Within r²SCAN+rVV10, BaAu2SiTe4 [No. 23] is found to have a m*_DOS (electrons) of 0.35 m0, an effective density of states in the conduction band at room temperature of 5.2e+18 per cm³, an energy separation to the next conduction band of 1.60 eV, a mh of 0.37 m0, a hole DOS effective mass of 0.60 m0 and a valence-band effective DOS at room temperature of 1.2e+19 per cm³.
Within PBEsol+D3(BJ), ZnTe (sheared by +2.4% between the [110] and [001] axes) is found to have a me* of 0.09 m0. When unstrained ZnTe (F-43m) is measured, the electron mass is 0.13 m_e.
The Se vacancy (V_Se) in CuAl3As2Se2 [No. 115] was studied in HSE06, where its charge-state transition level (2+/0) referenced to the VBM equals 0.53 eV, its charge-state transition level (2+/0) under the CBM equals 1.50 eV, its charge-state transition level (0/−) referenced to the VBM equals 0.86 eV, its charge-state transition level (0/−) under the CBM equals 1.17 eV, its charge-state transition level (−/2−) referenced to the VBM equals 1.55 eV and its charge-state transition level (−/2−) under the CBM equals 0.48 eV.
Within PBEsol, L12 TiPd3 (-2% isotropic strain within the (001) plane) is found to have a near-Fermi-level density of states (DOS, window half-width ≈ 0.2 eV) of 0.498 states/eV per atom, a Fermi velocity averaged over the Fermi surface of 2.207 10⁵ m/s, an E_strained − E_unstrained of 11.57 meV/atom and an average in-plane normal stress (+ tensile, − compressive) of -6.803 GPa.
Electrons in Al2Si2O5(OH)4 [P1] was studied in r²SCAN + SOC, where its S at carrier concentration 1e+18 cm⁻³ and T = 300 K equals -401 uV/K, its S at carrier concentration 1e+19 cm⁻³ and T = 300 K equals -210 uV/K and its S at carrier concentration 1e+20 cm⁻³ and T = 300 K equals -67 uV/K.
Within r²SCAN with HSE06 band edges, Zn on Si's site in diamond cubic Si [Fd-3m] (remark: further charges may be stable) is found to have a charge-state transition level (0/−) referenced to the VBM of 0.45 eV, a charge-state transition level (0/−) under the CBM of 0.70 eV, a charge-state transition level (−/2−) referenced to the VBM of 0.66 eV and a charge-state transition level (−/2−) under the CBM of 0.49 eV. In experiments on Si (Fd-3m), the defect level above the valence band is 0.32 eV (for Zn, acceptor, deep), the defect level below the conduction band is 0.5 eV (for Zn, acceptor, deep), the defect level above the valence band is 0.31 eV (for Zn, double acceptor, lower level) and the defect level below the conduction band is 0.77 eV (for Zn, double acceptor, 0/- transition, Si site).
Ti3VC2N2 [No. 166] was studied in PET-OMAD-S (machine-learned potential), where its second-order elastic constant C44 equals 198.3 GPa, its Poisson's ratio (Voigt–Reuss–Hill average) equals 0.240, its polycrystalline longitudinal sound velocity equals 9.554 km/s, its vt (polycrystal) equals 5.588 km/s and its θD from elastic constants equals 878.1 K.
Within r²SCAN with HSE06 band edges, the In vacancy (V_In) in InGa3O6 [No. 2] is found to have a zero-phonon line energy E_ZPL for capture of an electron by the defect with charge -2 of 1.00 eV, a Franck–Condon shift for electron capture at charge -2 of 0.99 eV, an average phonon energy for electron capture in charge state -2 of 56 meV, a lower limit of the Huang-Rhys parameter for electron capture at q = -2 of 17.9 and a classical CC-diagram barrier to nonradiative electron trapping by a defect of charge -2 of 0.00 eV.
Within r²SCAN, tetragonal ZrH2 (remark: metallic, and in good metals electrons carry most of the heat) is found to have a κe (Wiedemann–Franz, 300 K) of 48 W/m-K, a B/G of 5.17, a P-wave velocity VP of 5.56 km/s, a shear wave velocity of 2.18 km/s, an average elastic wave velocity vm of 2.47 km/s, a θD of 352 K and a minimum lattice contribution to the thermal conductivity of 1.3 W/m-K.
Au2GaSi2 [P21/m] was studied in r²SCAN, where its V/N equals 19.4 Å³ per atom.
O vacancy in Sn6SiO8 [F-43m] (site 16e at 0.9 0.9 0.9) was studied in DD-RSH-CAM (remark: The perfect crystal gains by a distortion that a defect or a carrier set off in another calculation, so it is probably unstable at 0 K, and these numbers are for the undistorted form), where its charge-state transition level (2+/+) referenced to the VBM equals 1.17 eV, its charge-state transition level (2+/+) under the CBM equals 1.52 eV, its charge-state transition level (+/0) referenced to the VBM equals 1.43 eV, its charge-state transition level (+/0) under the CBM equals 1.27 eV, its charge-state transition level (0/−) referenced to the VBM equals 2.20 eV and its charge-state transition level (0/−) under the CBM equals 0.49 eV.
Within DD-RSH-CAM, wolframite-type ZnMoO4 (-1.5% isotropic strain within the (100) plane) is found to have a calculated band gap of 4.72 eV. Measurements on ZnMoO4 (P2/c) find an optical gap of 3.17 eV (at an unstated temperature, by optical absorption, on a powder of microcrystals).
Within r²SCAN+rVV10, Cu2In2Te3S [No. 5] (at T = 300 K) is found to have a phonon frequency below which 50% of the heat is carried for a grain size of 100 nm of 41 cm-1 and a phonon frequency below which 90% of the heat is carried for a grain size of 100 nm of 81 cm-1.
Within r²SCAN, CoNi [No. 187] is found to have a shear modulus of 101 GPa and a modulus of elasticity of 263 GPa. Experiment gives CoNi (fcc, Fm-3m) a shear modulus of 69.6 GPa and a Young's modulus of 183.4 GPa (tensile test).
Within r²SCAN, YMoN3 [No. 15] is found to have an average Y Bader charge of 2.14 e, an average Mo Bader charge of 2.25 e and an average N Bader charge of -1.46 e.
Within LDA, Ti3ZnN [No. 194] is found to have a near-Fermi-level density of states (DOS, window half-width ≈ 0.2 eV) of 0.414 states/eV per atom.
Within r²SCAN, BaCu2O3 [No. 141] is found to have a shear modulus of 24 GPa and a modulus of elasticity of 67 GPa.
Within HSE06, the (110) surface plane of LiTlHgTe2 [No. 12] (thickness t = 8.6 Å) is found to have a surface energy per unit area of 0.22 J/m2.
Within r²SCAN+U, K2FeCl2F2 [No. 12] is found to have a V/N of 20.9 Å³ per atom.
Nb3Fe2 [No. 123] was studied in r²SCAN, where its bare conduction-electron plasma energy Ep equals 4.70 eV, its minimum unscreened plasma energy over polarizations equals 3.46 eV, its first (lowest) plasmon energy equals 20.27 eV, its Q_LSP (−ε′/ε″) at 633 nm equals 0.07, its fraction of incident sunlight absorbed by an opaque specimen equals 36 % and its light transmittance τv of a 10 nm layer equals 19 %.
RbPtPb [No. 12] was studied in r²SCAN, where its bare conduction-electron plasma energy Ep equals 3.35 eV, its minimum unscreened plasma energy over polarizations equals 1.09 eV, its first (lowest) plasmon energy equals 8.24 eV, its Q_LSP (−ε′/ε″) at 633 nm equals 0.05 and its fraction of incident sunlight absorbed by an opaque specimen equals 52 %.
Within r²SCAN, Co2MnGe [No. 123] is found to have a site-projected magnetic moment of Co of 1.05 Bohr magnetons, a site-projected magnetic moment of Mn of 3.17 Bohr magnetons and a site-projected magnetic moment of Ge of -0.06 Bohr magnetons. In the lab, Co2MnGe (Fm-3m) shows an ordered moment of 0.75 μB (for Co, spin moment, neutron scattering). In the lab, Co2MnGe (Fm-3m) shows an ordered moment of 3.25 μB (for Mn, XMCD).
BeCd3Se2Te2 [Pmm2] was studied in PET-MAD-S 1.6 (machine-learned potential), where its shear modulus (VRH average) equals 18.71 GPa, its Young's modulus (Voigt–Reuss–Hill average) equals 49.58 GPa, its Poisson's ratio (Voigt–Reuss–Hill average) equals 0.325, its polycrystalline longitudinal sound velocity equals 3.614 km/s, its vt (polycrystal) equals 1.841 km/s and its θD from elastic constants equals 201.0 K.
Within r²SCAN, LiGaSiO4 [Pna21] is found to have an elastic constant C44 of 44.6 GPa, an elastic constant C55 of 27.4 GPa and an elastic constant C66 of 50.4 GPa.